DFT results

Mg3MnTa2N6 (space group C2/m, monoclinic) by r2SCAN meta-GGA => total magnetic moment per atom 0.00 μB/atom
HoGa3 (space group P63/mmc, hexagonal) by r2SCAN meta-GGA => unscreened Drude plasma energy 3.90 eV, smallest principal value of unscreened ħω_p 3.58 eV, lowest plasmon frequency 14.35 eV, quasi-static Q_LSPR (−ε1/ε2) at 633 nm 0.42, solar absorptivity of the opaque material 29 %, daylight transmission at 10 nm thickness 13 %
Bi6TeO12 (space group P-1, triclinic) by r2SCAN meta-GGA => crystallographic density Dx 8.55 g/cm³, E_hull (compound itself excluded from the hull) 7 meV atom⁻¹, cohesive energy per atom 3.92 eV per atom
Te3S2O15 (space group P-1, triclinic) by r²SCAN+D4 => formation energy -1.04 eV per atom
AcCoSn2 (space group Cmcm, orthorhombic) by r2SCAN meta-GGA => ρλ along the worst axis 115 ×10⁻¹⁶ Ω m²
Be2SiO4 (space group P-1, triclinic) by HSE06 hybrid DFT => theoretical band gap 7.12 eV; vs experiment: Be2SiO4 (R-3): band gap 8.5 eV (single crystal, 300 K, estimate from VUV reflection and luminescence excitation spectra)
β-Mg2V2O7, oxygen self-interstitial by r²SCAN with HSE06 band edges => E(2+/+) - E_VBM 1.05 eV, E_CBM - E(2+/+) 3.27 eV, E(+/0) - E_VBM 1.54 eV, E_CBM - E(+/0) 2.77 eV, E(0/2−) - E_VBM 2.79 eV, E_CBM - E(0/2−) 1.53 eV
V2CrCo3 (space group Cmmm, orthorhombic) by r2SCAN meta-GGA => formation energy -0.06 eV per atom
BiScF6 (space group R-3, rhombohedral) by r2SCAN meta-GGA => elastic constant C11 22.6 GPa, elastic constant C12 -15.1 GPa, elastic constant C13 8.0 GPa, elastic constant C33 38.9 GPa, elastic constant C44 25.5 GPa, elastic constant C14 -13.4 GPa
C9H21P (space group P-1, triclinic), nitrogen replacing carbon, chemical potentials from equilibrium with the compound's decomposition products, position 2i, (x, y, z) = (0.22, 0.33, 0.44) by r²SCAN+rVV10 with HSE06 band edges => formation energy with the Fermi level at midgap 2.06 eV
largely disordered AlZr on amorphous ZrO2 with 7 O/nm² between them by r²SCAN with HSE06 band edges (remark: a learned potential made the glass; doubtful) => hole barrier height 4.322 eV
CaPbC4N4S4 (space group C2, monoclinic) by optB88-vdW => theoretical minimum vertical band gap 2.939 eV